r²SCAN+rVV10 run on amorphous HfO₂–BaO–Sc₂O₃ (61.5 mol% HfO₂, 35.9 mol% BaO, 2.6 mol% Sc₂O₃) (remark: a learned potential made the glass) finished: mass density ρ_m = 7.38 g cm⁻³
r2SCAN run on dhcp aluminium in P6₃/mmc finished: unscreened Drude plasma energy = 11.32 eV, lowest of the three principal unscreened plasma energies = 11.06 eV, lowest plasmon energy = 16.03 eV, negative of the ratio of the real to the imaginary part of the permittivity at 633 nm = 2.9, α_s (opaque sample) = 8 %, visible transmittance T_vis at a film thickness of 10 nm = 8 % [lab value: Al (Fm-3m): plasma energy = 15 eV]
r2SCAN run on cubic Ba₂O₆ReSm in Fm3̄m (remark: With all its spins parallel, the crystal lies 18 meV per spin above this order in r2SCAN, which is far more than in the model. So its spins don't follow the model, and none of these values can be relied on) finished: average spin moment per Re atom including induced moments = 1.84 μ_B
HSE06 run on orthorhombic disilicon dinitride oxide in Cmc2₁, N vacancy (remark: v_N can rearrange into a lower defect) finished: ε(−1/−2) − E_v = 6.16 eV, E_c − ε(−1/−2) = 0.45 eV
r2SCAN run on Sn₀.₀₆₇Si₀.₉₃₃ in Fd3̄m, random solid solution finished: volume = 21 A^3/atom
r2SCAN run on hexagonal AgCa₂P₃Zn₂ in P6₃/mmc finished: formation enthalpy = -0.8 eV/atom
r2SCAN run on monoclinic CoTi₂Zr₂ in C2/m finished: C44 = 39.4 GPa, C55 = 36.0 GPa, C66 = 27.8 GPa, C15 = -13.3 GPa, C25 = 10.4 GPa, C35 = 10.9 GPa
r²SCAN+U run on Ba3YU2O9 in Cm finished: hull distance = 29 meV/atom, crystallographic density D_x = 7.30 g cm⁻³
r2SCAN run on tetragonal Al₂CrZn in I4/mmm finished: orbital-resolved DOS at E_F for Cr 3d (eV⁻¹ per Cr atom) = 0.83, orbital-resolved DOS at E_F for Zn 3d (eV⁻¹ per Zn atom) = 0.015, orbital-resolved DOS at E_F for Al 3p (eV⁻¹ per Al atom) = 0.20
HSE06 run on LaWN3 in R3m finished: computed minimum direct band gap = 2.72 eV, computed E_gap with SO coupling = 1.36 eV, computed min. direct gap (incl. SOC) = 2.51 eV [lab value: LaWN3 (R3c): smallest direct gap = 2.2 eV (powder), band gap = 1.2 eV (powder)]
r²SCAN+rVV10 run on hexagonal K3Bi in P63/mmc finished: band gap pressure coefficient = 109 meV/GPa, computed band gap volume deformation potential = -1.37 eV, computed volume deformation potential of the minimum direct band gap = -1.55 eV, bulk modulus B = 12.5 GPa
MS2 run on orthorhombic AlAs₂Ga₃P₂ in Fmm2, +1.5% (100) biaxial strain finished: computed band gap = 1.4 eV